Calculated properties

r2SCAN+rVV10 gives CsAuH3 [P42/mnm] a total magnetic moment per atom of 0.0 μB per atom.
r2SCAN0 gives SrSiF6 [Fm-3m] a calculated Eg (direct) of 10.63 eV, a density of 2.81 g/cm3 and a signed distance to the hull of all other phases (positive above) of 36 meV atom⁻¹.
DFT (PBEsol) gives GeTiO4 [Cmmm] (remark: doubtful) a total (electronic + ionic) dielectric constant of 65.
DFT (PBEsol) predicts that WMo [P4/nmm] has a basal-plane ρλ of 7.494 10⁻¹⁶ Ω m² and an out-of-plane (c-axis) ρλ product of 7.818 10⁻¹⁶ Ω m².
PET-OMAD, quasi-harmonic to first order (on a structure that the potential relaxed and DFT didn't) gives SrTlIn [P63mc] an orientationally averaged coefficient of linear thermal expansion α at room temperature from a machine-learned interatomic potential of 25.4 ×10⁻⁶ K⁻¹, a mean Grüneisen constant at room temperature using a machine-learned force field of 1.78, an axial thermal expansivity along a at room temperature using a machine-learned force field of 17.8 ×10⁻⁶ K⁻¹, an αb (300 K, MLIP) of 17.8 ×10⁻⁶ K⁻¹ and a linear thermal expansion coefficient αc at room temperature calculated with a machine learning interatomic potential of 40.6 ×10⁻⁶ K⁻¹.
DFT (PBE) gives CaF2 [P4/nmm] a density of 3.23 g/cm3, a signed distance to the hull of all other phases (positive above) of 105 meV atom⁻¹ and a cohesive energy (E_coh) of 5.23 eV/atom. As measured, CaF2 (Fm-3m) has a cohesive energy of 1548 kJ/mol (enthalpy of atomization). As measured, CaF2 (fluorite, Fm-3m) has a density of 3.2 g/cm³.
PBE+D3(BJ) predicts that GaP (biaxially strained by -0.75% in the (001) plane) has a hole eff. mass (directional harmonic avg.) of 0.217 m0. In experiments on unstrained GaP (F-43m), the hole mass is 0.6 m_e (weighted average).
r2SCAN meta-GGA gives hcp Rh a bulk elastic modulus of 282 GPa. Experimentally, Rh (Fm-3m) has a bulk modulus of 270.4 GPa (298 K, isothermal).
r2SCAN+U predicts that MnFeOF3 [P-1] has a calculated band gap of 1.9 eV.
r2SCAN meta-GGA gives Sc2MnFeNi8 [P-4m2] a largest local moment of 4.02 Bohr magnetons, a spontaneous magnetization of 0.79 T, an abs(P(EF)) of 75 % and a magnetic energy difference ΔE = E_other − EFM (lowest-energy other order) of 86 meV per magnetic atom.
PBE+D4 gives fcc Ca (biaxially strained by +1% in the (111) plane) a density of states within about 0.2 eV of the Fermi energy of 1.295 states/eV per atom, a Fermi-surface average of vF of 3.797 10⁵ m/s, a c-axis Drude plasma frequency of 3.728 eV, a direction-averaged ρλ of 13.78 10⁻¹⁶ Ω m², a basal-plane ρλ of 13.40 10⁻¹⁶ Ω m² and an out-of-plane (c-axis) ρλ product of 14.62 10⁻¹⁶ Ω m².
r2SCAN meta-GGA gives Ba5O(O2)4 [I4mm] a calculated Eg (direct) of 1.82 eV.
MACE-MPA-0+D3(BJ) (machine-learned potential) gives a two-dimensional structure of TlGaSeTe [R3m] (3 ML) a cleavage energy of 0.4 J m⁻².
r2SCAN meta-GGA predicts that PmDyHg2 [Fm-3m] (remark: 4f moments left out) has a total magnetic moment per atom of 0.0 μB per atom.
HSE06 hybrid DFT gives Si2GeSn [R3m] a calculated band gap of 0.5 eV.
DFT (PBEsol) gives vacancy-ordered double perovskite Cs2WCl6 [Fm-3m] (remark: without LO-TO splitting) a highest optical phonon frequency at Γ of 341 cm⁻¹. In the lab, it shows a highest zone-centre phonon of 345 cm⁻¹ (powder, Raman).